DFT results

1. CsCl-type cesium bromide: r2SCAN+D3(BJ) average electron effective mass 0.32 m_0
2. SbBr3 [R3c]: DFT-r2SCAN volume per atom 39.0 Å3/atom; vs measured: SbBr3 (P212121): volume = 34.39 Å³/atom (diffraction)
3. boron oxide (B2O3) [I-42d, #122]: DD-r2SCANH DD-r²SCANH direct–fundamental gap difference E_g,dir − E_g 0.00 eV
4. RhSSi [P2_1/c, #14]: DFT-r2SCAN ρ_calc 5.79 g/cm3, E_coh 4.99 eV per atom, total density of states (TDOS) at E_F 0.122 per eV per atom
5. silicon tetrafluoride (SiF4) [I-43m, #217]: r2SCAN+rVV10 lattice energy (E_latt) 41.6 kJ/mol, E_latt (no dispersion correction) 22.0 kJ/mol
6. AgHgRbS2 [Cmme, #67]: r2SCAN+rVV10 volume per atom 26.3 Å3/atom
7. B4Cr5Re [Amm2, #38]: DFT-r2SCAN modulus of rigidity 195 GPa, Young's modulus E 482 GPa
8. fluorite-type cobalt disilicide: DFT-PBEsol ρ_calc 5.10 g/cm3, total density of states (TDOS) at E_F 0.33 per eV per atom; vs measured: density = 4.9 g/cm³ (cubic, 298 K)